Simulation summary

FeRh2 (space group I4/mmm) by r²SCAN → volume per atom 13.3 Å³/atom
monoclinic Hf3Zn4Ga2 intermetallic (space group C2/m, no. 12) by r²SCAN → volume per atom 16.5 Å³/atom
Y3Zn11 (space group C2/m), neutral O interstitial, 28-atom cell by BLYP → average DOS within approximately ±0.4 eV of the Fermi level 0.416 states/eV per atom
La2HfO5 (space group Pnma) by HSE06 → volume per atom 16.3 Å³/atom
Mg4MnO5 (space group R-3m) by r²SCAN+U → saturation magnetization 0.00 T, FM stabilisation energy against the most favourable competing order -55 meV per magnetic atom
AcOsSi2 (space group P21/m) by r²SCAN → volume per atom 20.4 Å³/atom
monoclinic Pd7Au3 intermetallic (space group C2/m, no. 12) by r²SCAN → calculated band gap 0.00 eV
CaMnSn (space group P4/nmm) by r²SCAN → vibrational contribution to the free energy at 50 K 25 meV/atom, vibrational contribution to the free energy at 100 K 21 meV/atom, vibrational contribution to the free energy at 200 K -1 meV/atom, vibrational contribution to the free energy at 298 K -34 meV/atom, vibrational contribution to the free energy at 600 K -180 meV/atom, vibrational contribution to the free energy at 1000 K -432 meV/atom
rhombohedral magnesium cadmium zinc selenide Mg2CdZn2Se5 (space group R3m, no. 160) by PBEsol → bulk elastic modulus 54 GPa
rhombohedral lithium aluminum selenide (LiAlSe2) (space group R3m, no. 160) by PBEsol → heat of formation -0.93 eV per atom
monoclinic C14H20N2NaO2P (space group Cc, no. 9) by r²SCAN+rVV10 → splitting of the top two valence bands 0.00 eV
triclinic magnesium gallium vanadium oxide MgGa2VO6 (space group P1, no. 1) by r²SCAN+U → valence band effective density of states Nv at 300 K 6.8e+20 cm⁻³, ΔE to next VB (same spin) 1.31 eV, energy spacing ΔE between the α- and β-spin valence-band tops 1.39 eV
Ba3SnO (space group P63/mmc) by r²SCAN → magnetic moment 0.00 Bohr magnetons per atom
indium phosphide (InP), As atom occupying an In lattice site by HSE06 → total magnetisation (charge state +2) 0 Bohr magnetons, total magnetisation (charge state +1) 1 Bohr magnetons, total magnetisation (charge state 0) 0 Bohr magnetons
BaCuO2 (space group P3121) by r²SCAN → heat of formation -1.77 eV per atom
orthorhombic Sr2PdSn6 intermetallic (space group Amm2, no. 38) by r²SCAN → 400–700 nm absorption cross section per volume of a sphere in water in the small-particle limit 22 μm²/μm³, 700–1350 nm absorption cross section per volume of a sphere in water in the small-particle limit 4.5 μm²/μm³
C49 hafnium digermanide, -1.5% biaxial strain in the (010) plane by r²SCAN → volume per atom 17.5 Å³/atom [lab value: unstrained HfGe2 (Cmcm): volume 18.03 Å³/atom (diffraction)]
orthorhombic potassium niobate (KNbO3) (space group Amm2, no. 38), Zr atom occupying a Nb lattice site, 1 in 8 by PBEsol (remark: doubtful) → net spin magnetic moment per cell 0.388 Bohr magnetons, max. atomic spin moment ms 0.028 Bohr magnetons
tetragonal samarium cobalt silicide SmCoSi3 (space group I4mm, no. 107) by r²SCAN → Im ε_inter at ħω = 0.5 eV 39, Im ε_inter at ħω = 0.75 eV 32, Im ε_inter at ħω = 1 eV 23, Im ε_inter at ħω = 1.25 eV 27, Im ε_inter at ħω = 1.5 eV 35, Im ε_inter at ħω = 2 eV 26
2H-tungsten disulfide, sulfur–tungsten divacancy by HSE06 (remark: v_S–v_W(-3) may not be converged; at or just beyond a band edge in HSE06) → triple acceptor level (3−/2−) above Ev 1.51 eV, triple acceptor level (3−/2−) below Ec 0.00 eV
cubic ScCu2In intermetallic (space group Fm-3m, no. 225), on the lattice of GdCu2In by PET-OMat-S (machine-learned potential) → lowest q = 0 optical phonon frequency ν_opt (minus sign if imaginary) 78.79 1/cm
monoclinic Ti4Co2Ga5 intermetallic (space group P2/m, no. 10) by r²SCAN → magnetic moment 0.00 Bohr magnetons per atom
Cs2PrBiS4 (space group P2/m) by r²SCAN+rVV10 shifted to the HSE06 gap → n(0) 2.44, high-frequency dielectric constant ε∞ 5.96, real part of the complex refractive index at 589 nm 2.63, optical birefringence (λ → ∞) 0.157, birefringence at 589 nm 0.226, Abbe number (νd) 9.5
Fm-3m Ag (100) on top of P4/nmm ThOSe (001) by r²SCAN+rVV10 → shortest distance across the interface 3.01 Å, interface dipole Δ -0.421 eV
orthorhombic VAu2 intermetallic (space group Immm, no. 71) by r²SCAN → G 43.0 GPa, elastic modulus (E) 117 GPa, Poisson's ratio 0.36, volumetric mass density 14.8 g/cm³, K 139 GPa, universal anisotropy index (5G_V/GR + KV/KR − 6) 8.1
Mn(H2PO3)(H2PO2) (space group Cc), (100) surface by r²SCAN+U+rVV10 → surface energy σ 0.14 J/m^2
orthorhombic platinum antimonide Pt2Sb (space group Cmc21, no. 36) by r²SCAN → second-order elastic constant C11 209 GPa, second-order elastic constant C12 162 GPa, second-order elastic constant C13 130 GPa, second-order elastic constant C22 192 GPa, second-order elastic constant C23 128 GPa, second-order elastic constant C33 301 GPa
monoclinic SrSb2S4 (space group P21/c, no. 14) by r²SCAN+rVV10 → Sb 5s electron count per atom (filled states) 1.8, centroid of the occupied Sb 5s PDOS (E_VBM = 0) -8.25 eV, Sb 5p electron count per atom (filled states) 2.4, S 3p electron count per atom (filled states) 4.8, centroid of the occupied S 3p PDOS (E_VBM = 0) -2.52 eV
trigonal zinc manganese oxide ZnMn2O6 (space group P-31m, no. 162), at 600 K by r²SCAN+U → median group velocity of heat-carrying phonons along the direction of highest thermal conductivity 2.8 km s⁻¹, median phonon lifetime (heat-carrying modes, κ_max direction) 2.3 ps
orthorhombic Ba4MnGa2S6F4 (space group Cmce, no. 64) by r²SCAN → pressure coefficient of the highest-frequency mode 5.9 cm-1/GPa, Grüneisen parameter of the highest-frequency mode 0.78, minimum mode Grüneisen parameter γ_min (ω ≥ 50 cm-1) 0.5, bulk modulus B 53 GPa
La3Ir2 (space group R-3c) by r²SCAN → ρλ figure of merit along the worst transport axis 34.8 ×10⁻¹⁶ Ω m²
La5AsTe4 (space group I4/mmm) by r²SCAN+rVV10 → electronic DOS at the Fermi energy 0.57 per eV per atom